Calculated properties

Formula & Space group & Case & measured & Theory & Remark & Result \\
\hline
IrCo$_3$ & #65 & - & - & DFT (r2SCAN) & - & shortest Co–Co bond length 2.56 Å; nearest-neighbour bond length d(Co–Ir) 2.56 Å \\
I-42d SiO$_2$(101) deposited on F-43m GaN(110) & - & - & - & r2SCAN+rVV10 & - & minimum interfacial distance 1.75 Å \\
Sr$_2$MnV$_2$O$_9$H & #4 & - & - & r2SCAN+U & - & ΔE$_{hull}$ 0.0 meV/atom; crystallographic density D$_x$ 4.19 g/cc \\
BeCd$_4$Se$_5$ & #82 & - & - & r2SCAN+rVV10 & - & largest eigenvalue of κ$_{lat}$ (r2SCAN, phonon BTE, T = 300 K) 4.14 W/mK \\
ordered In$_{0.125}$Ga$_{0.875}$As & #216 & CB electrons & - & r2SCAN with spin–orbit coupling & The undoped crystal's own electrons and holes change the coefficient by 10 μV/K or more up to 10¹⁸ per cm³ at 900 K, and the second set's often at heavier doping and lower temperature too. Those values hang on the gap, and on giving electrons and holes the same relaxation time. r2SCAN usually makes a gap too narrow. HSE06 gives these bands a gap of 1.00 eV & absolute Seebeck coefficient S(T = 900 K) at doping level N = 1e+18 cm⁻³ -260 μV K⁻¹; absolute Seebeck coefficient S(T = 900 K) at doping level N = 1e+19 cm⁻³ -138 μV K⁻¹ \\
AlAuAg$_2$Y$_4$ & #166 & - & - & DFT (r2SCAN) & - & ρ × λ (worst axis) 18.6 ×10⁻¹⁶ Ω m² \\
Fd-3m LuRh$_2$(110) deposited on F-43m DyNiSb(110) & - & - & - & r2SCAN+rVV10 & - & minimum interfacial distance 2.32 Å; interface dipole 0.586 eV \\
T-yttrium orthoniobate & - & (001) surface plane, 13.6 Å thick layer & - & DFT (PBEsol) & - & E$_{vac}$ − E$_{CBM}$ 3.58 eV \\
InScO$_3$ & #148 & - & - & hybrid DFT (HSE06) & - & calculated band gap 4.88 eV \\
ZnMnSc$_2$ & #65 & parallel spins & - & DFT-LDA & - & net magnetic moment μ 0.35 μ_B/atom \\
YTiCo & P4/nmm & - & - & DFT (r2SCAN) & - & ρ × λ (worst axis) 11.9 ×10⁻¹⁶ Ω m² \\
Zn$_6$Ba$_2$Ge$_3$ & #189 & - & - & DFT (r2SCAN) & - & Fermi-level density of states 0.23 per eV per atom \\
AgCu$_4$Nd & #216 & - & - & DFT (r2SCAN) & - & bare conduction-electron plasma energy E$_p$ 3.23 eV; lowest plasmon energy ħω_pl 10.18 eV; Q$_{LSP}$ (−ε′/ε″) at 633 nm 0.20; solar energy absorption of an opaque layer 38 %; light transmittance τ$_v$ of a 10 nm layer 25 %; average interband contribution to Im(ε) in the 800–2500 nm range 41 \\
C$_2$O$_2$Cl$_2$ & #61 & - & - & r2SCAN+rVV10 & - & calculated band gap 2.97 eV \\
SrCaAg2 & Pmma & - & - & BEEF-vdW & - & average DOS within approximately ±0.4 eV of the Fermi level 0.576 states/eV per atom \\
CdGeAs2 & Amm2 & - & CdGeAs2 (I-42d): shear modulus 28 GPa, Young's modulus 74 GPa, Poisson's ratio 0.32, longitudinal speed of sound 3.78 km/s; CdGeAs2 (chalcopyrite, I-42d): Debye temperature 240.9 K (calorimetric, extrapolated to 0 K) & PET-OMAD-S (machine-learned potential) & - & Voigt–Reuss–Hill shear modulus 14.97 GPa; VRH Young's modulus 41.11 GPa; Poisson's ratio (Hill) 0.373; longitudinal wave velocity of the polycrystalline aggregate 3.689 km s⁻¹; isotropic aggregate V$_S$ 1.660 km s⁻¹; Debye temperature derived from elastic moduli 189.2 K \\
Cu3RhF9 & Cc & - & - & r2SCAN shifted to the HSE06 gap & - & direct-transition absorption onset at α = 1 × 10⁴ cm⁻¹ 3.50 eV; calculated absorption edge offset above E$_g$ 0.03 eV; direct-transition absorption onset at α = 10 × 10⁴ cm⁻¹ 3.89 eV; α at 589 nm (direct transitions only) 0.00 per μm; ideal solar cell efficiency η (thickness L = 0.5 μm, direct absorption) 0.7 % \\
NaBS$_2$O$_8$ & #13 & CB electrons & - & HSE06 with spin–orbit coupling & - & absolute Seebeck coefficient S(T = 600 K) at doping level N = 1e+18 cm⁻³ -514 μV K⁻¹; absolute Seebeck coefficient S(T = 600 K) at doping level N = 1e+19 cm⁻³ -318 μV K⁻¹; absolute Seebeck coefficient S(T = 600 K) at doping level N = 1e+20 cm⁻³ -140 μV K⁻¹ \\
In$_2$ScY & #123 & - & - & DFT (r2SCAN) & - & absorption cross section per unit volume of a small sphere in water from 400 to 700 nm 15 μm²/μm³; absorption cross section per unit volume of a small sphere in water from 700 to 1350 nm 7.1 μm²/μm³ \\
HfMnRbS$_3$ & #63 & - & - & DFT (r2SCAN) & - & E$_{form}$ -1.52 eV/atom \\
PtRhMn$_6$ & #123 & - & - & DFT (r2SCAN) & - & net magnetic moment μ 0.89 μ_B/atom \\
C10H14O5 & P-1 & - & - & r2SCAN+rVV10 & - & hole mass m$_h$ at 8° off the b-axis 1.5 m0; hole effective mass at 11 degrees from the direction perpendicular to the bc plane 6.0 m0 \\
Pt$_3$CaO$_6$ & #65 & temperature: 300 & - & DFT (r2SCAN) & - & largest eigenvalue of κ$_{lat}$ (r2SCAN, phonon BTE, T = 300 K) 50.15 W/mK; κ$_L$ (avg., isotopically pure, 300 K, r2SCAN-BTE) 43.21 W/mK; 4ph scattering rate Γ$_{4ph}$ normalised by the total rate for heat-carrying modes at 300 K (BTE with r2SCAN force constants) 4.7 %; MFP below which phonons contribute 50% of κ$_{lat}$ at 300 K (r²SCAN, BTE) 165.9 nm; lattice thermal conductivity κ$_a$ at 300 K from r2SCAN BTE calculations 42.27 W/mK; lattice thermal conductivity along the b axis at 300 K (BTE, r2SCAN) 35.44 W/mK \\
cesium trichlorovanadate(II) & #194 & - & volume 27.28 Å³/atom (diffraction) & DFT (PBEsol) & doubtful: the run may have ended in a false, metastable or unconverged electronic or spin state & atomic volume 25.5 Å³ per atom \\